When orthorhombic MoScB4 (Pbam) is calculated with a learned potential, Reuss's bound at 300 K, on a structure that the potential relaxed and DFT didn't, the Reuss bulk modulus at 300 K from a machine-learning interatomic potential is 223.3 GPa. We ran DFT (r2SCAN) on monoclinic NiCo2O5B (P2/m) and found that its mass density is 5.50 g cm⁻³, its energy relative to competing phases is 35 meV/atom and its crystal binding energy relative to isolated atoms is 5.45 eV per atom. We ran DFT (PBE) on tetragonal IrZrSi3 (I4mm) and found that its lowest optical phonon frequency at Γ (imaginary shown as negative) is 74.66 cm^-1. We ran PET-OMAD-S (machine-learned potential) on carbon dioxide-V (remark: without LO-TO splitting) and found that its ω_max(Γ) is 1068 cm^-1. Measurements on CO2 (alpha-CO2 (cubic), Pa-3) find a highest zone-centre phonon of 2344 cm⁻¹ (film, 65 K, infrared transmission spectroscopy). When tetragonal Al2RaF8 (I-42m) is calculated with DFT (r2SCAN), the mass density is 4.54 g cm⁻³, the energy relative to competing phases is 9 meV/atom and the crystal binding energy relative to isolated atoms is 5.39 eV per atom. We ran DFT (r2SCAN) on cubic GaBeNiMn (F-43m) and found that its mass density is 6.88 g cm⁻³, its crystal binding energy relative to isolated atoms is 3.85 eV per atom and its total DOS at the Fermi energy is 0.38 per eV per atom. When hexagonal Hg3Ag2Y3 (P-62m) is calculated with r2SCAN+rVV10, the mass density is 9.56 g cm⁻³, the energy relative to competing phases is 60 meV/atom, the crystal binding energy relative to isolated atoms is 3.12 eV per atom and the total DOS at the Fermi energy is 0.79 per eV per atom. We ran DFT (r2SCAN) on orthorhombic VKN2 (Cmce) and found that its volume per atom is 17 Å^3/atom.